DFT results

formula	symmetry	system	method	cell volume per atom [Å³/atom]	observed
GaZnLi	Imm2	-	DFT-PBEsol	14.6	-
NiSr	P6₃/mmc	-	DFT (r2SCAN)	29.8	-
Sc2GaPO7	Cm	-	SevenNet-0 (machine-learned potential)	12.6	-
wurtzite gallium mononitride	-	-	DFT (LDA)	11.2	volume = 11.52 Å³/atom (diffraction)
VCr₄NaS₈	Cm	-	DFT (r2SCAN)	18.1	-
hexagonal close-packed lanthanum metal	-	at 4 GPa	DFT-PBE	33.0	La (Fm-3m) at ambient pressure: volume = 37.03 Å³/atom (diffraction)
LiHgP	F-43m	-	PET-OMAD-S (machine-learned potential)	18.5	-
ZnTe	F-43m	at 0.5 GPa	DFT-PBEsol	27.7	ZnTe (F-43m) at ambient pressure: volume = 28.22 Å³/atom (diffraction)
GaNi₄Si	Pmn2₁	-	DFT (r2SCAN)	11.0	-
bismuth tellurium iodide	P3m1	-	rev-vdW-DF2	38.3	-
YPtP	P-6m2	-	DFT (r2SCAN)	19.0	-
BiTlPt	F4̄3m	-	DFT-PBEsol	24.7	-
V₂Nb	Fd3̄m	-	DFT (r2SCAN)	15.1	-
Ru₂Ga₂Cu₃CaO₁₂	C2/m	-	DFT (r2SCAN)	10.0	-
Al₃Cu	P4/mmm	-	r²SCAN+rVV10	14.5	-
ordered Hf₀.₅Ti₀.₅S	P6̄m2	-	DFT (r2SCAN)	16.0	-